Simulation summary

OFR2 gives Ag incorporated on the Pd sublattice in Sr₆PdZn [P3̄1c, trigonal] (substitution level 1/4) a DOS within ~0.4 eV of EF of 0.982 states/eV per atom.
r2SCAN+rVV10 predicts that orpiment (As2S3) [P21/c] (at 300 K) has a cubic-to-harmonic force ratio in percent at classical thermal displacements of 16, a four-phonon share of heat-carrying phonon scattering in per cent of 8 and a coherence contribution to lattice thermal conductivity in percent of 4.
r2SCAN meta-GGA gives YNbF6 [P312] an enthalpy of formation of -3.70 eV/atom.
PET-MAD-S 1.6 (machine-learned potential) gives TlAsF₆ [R3̄m, rhombohedral] an atomic volume of 15.7 Å^3/atom.
HSE06 hybrid DFT predicts that Cu₂AgSbTe₄ [C2/m, monoclinic] (remark: doubtful: the cell and its end members may not have kept one structure) has an energy relative to the composition-weighted average of Ag₃SbTe₄ and Cu₃SbTe₄ in their C2/m forms of 2.921 meV atom⁻¹.
r2SCAN meta-GGA gives MgZnGa [C2/m] a density ρ of 5.05 g/cc, an energy above the lowest-energy combination of other phases of 37 meV atom⁻¹, a cohesive energy per atom of 2.13 eV/atom and a density of states at the Fermi level of 0.27 per eV per atom.
r2SCAN+rVV10 gives Fr₂NaAmBr₆ [Fm3̄m, cubic] an effective DOS Nv (T = 300 K) of 4.6e+20 per cm³, a spacing between the uppermost valence band and the next one of like spin of 0.00 eV and an energy separation between the spin-up and spin-down valence-band maxima of 0.98 eV.
r2SCAN meta-GGA predicts that CrNiRuGa [F4̄3m, cubic] has a reflectance dip wavelength of 410 nm and a R_min at the reflectivity dip of 48 %.
r2SCAN meta-GGA predicts that Gd₄B₃C₄(111̄) surface [P2/m, monoclinic] (top layer GdBC, then Gd₂BC₂) has a surface energy of 1.09 J/m².
r2SCAN+rVV10 predicts that Pbcn Mo2C(010) on P42/mnm TiO2(101) (remark: this method failed a lab check: work of separation) has an ideal work of separation of 2.80 J/m².
DFT (PBEsol) gives ErCoAlGa [Cmc21] a DOS within ~0.2 eV of EF of 2.010 states/eV per atom, a spin polarization around the Fermi energy of -71.70 % and a highest spin moment of any atom of 2.572 μ_B.
r2SCAN meta-GGA gives LaIrCuIn₅ [Imm2, orthorhombic] a plasma energy ħω_p of 4.15 eV, a r.m.s. Fermi speed of 6.24 ×10⁵ m/s, a ρ·λ of 19.1 ×10⁻¹⁶ Ω m², a min. plasma freq. of 3.53 eV, a Drude plasma energy (maximum over directions) of 4.52 eV and a ρλ product along the best axis of 15.9 ×10⁻¹⁶ Ω m².
r2SCAN+U predicts that SrCo3(CO3)4 [R3] has a μ_0M_s of 0.16 T.
r2SCAN shifted to the HSE06 gap gives MgWO₄ [Pbcn, orthorhombic] a n (E ∥ a, λ = 589 nm) of 2.21, a b-axis refractive index at 589 nm of 2.06 and a real part of the refractive index for E ∥ c at 589 nm of 2.23. Measurements on MgWO4 (P2/c) find a refractive index of 2.0478 (at 633 nm, middle principal value, prism coupler) and a refractive index of 1.988 (at 633 nm, least principal value, prism coupler).
r2SCAN meta-GGA gives NiSnS [Pca21] a reflectance at 450 nm of 50 %, a reflectance at 550 nm of 54 %, a reflectance at 633 nm of 55 % and a reflectance at 650 nm of 55 %.
HSE06 hybrid DFT predicts that LaAg₂AlS₄ [I222, orthorhombic] has a theoretical direct gap Eg^dir of 1.50 eV, a theoretical energy gap including spin-orbit interaction of 1.14 eV, a density ρ of 4.86 g/cc and an energy above the lowest-energy combination of other phases of 69 meV atom⁻¹.